Simulation summary

Within r²SCAN, KBS4O12Cl4 (space group Cc) is found to have a cell volume per atom of 19 A^3/atom. Experimentally, it has a volume of 18.45 Å³/atom (diffraction).
Within r²SCAN, La2Ni2Zn (space group Immm) is found to have a formation energy of -0.3 eV/atom.